DFT results

When BaCaNH [P6_3mc] (+2.4% [0001] uniaxial strain, lateral dimensions fixed) is calculated with HSE06, the computed smallest direct gap is 2.767 eV, the energy relative to the unstrained cell is 2.394 meV/atom and the uniaxial stress, positive in tension is 1.700 GPa.
We ran LDA on GeH2ClI [Pna2_1] (pressure: 4 GPa) and found that its computed smallest direct gap is 3.084 eV.
When KAsF6 [R-3] (+1.5% uniaxial strain along [0001]) is calculated with r2SCAN, the computed smallest direct gap is 6.537 eV.
We ran TASK on CaAl2Po4 [I422] and found that its computed smallest direct gap is 2.413 eV.
We ran GLLB-SC on scheelite-type SrMoO4 [I41/a] (+1.5% biaxial strain in the (001) plane) and found that its computed smallest direct gap is 6.012 eV.
When MgSnS2 [P63mc] is calculated with PBE0, the computed smallest direct gap is 3.087 eV.
We ran HSE06 on the (110) surface plane of Ba2SrCl6 [Immm] (8.2-Å-thick slab) and found that its computed smallest direct gap is 6.541 eV.
We ran DD-RSH-CAM on AlHfNbO6 [P-31c] and found that its computed smallest direct gap is 5.347 eV.
When ScAgCr2O8 [I-4m2] (pressure: 5 GPa) is calculated with HSE06, the computed smallest direct gap is 1.806 eV.
When cuprite (Cu2O) (pressure: 2 GPa) is calculated with PBEsol, the computed smallest direct gap is 0.596 eV. In the lab, Cu2O (cuprite, Pn-3m) at ambient pressure shows a band gap of 2.0 eV.
We ran SCAN on ordered Al0.5Ga0.5N [R3m] (ε_biax = -1.6% in the (0001) plane) and found that its computed smallest direct gap is 3.071 eV.
When KLiS [P4/nmm] is calculated with PBEsol, the computed smallest direct gap is 3.177 eV.
We ran r2SCAN0 on Ba2ScAgO4 [P4/mmm] and found that its computed smallest direct gap is 4.223 eV.
When InAl5As3Sb3 [P3m1] (-1% biaxial strain in the (11-20) plane) is calculated with sX-LDA, the computed smallest direct gap is 0.649 eV.
We ran revM06 on rock-salt YN [Fm-3m] (+1.6% biaxial strain in the (110) plane, other dimensions held) and found that its computed smallest direct gap is 3.285 eV, its energy relative to the unstrained cell is 9.454 meV/atom and its mean in-plane stress, positive in tension is 6.510 GPa. Experiment gives unstrained YN (Fm-3m) a smallest direct gap of 1.45 eV (powder, optical absorption edge).
When MgGa2S3Se [P1] (keeping the CdGa2S3Se lattice) is calculated with r2SCANh, the computed smallest direct gap is 3.603 eV.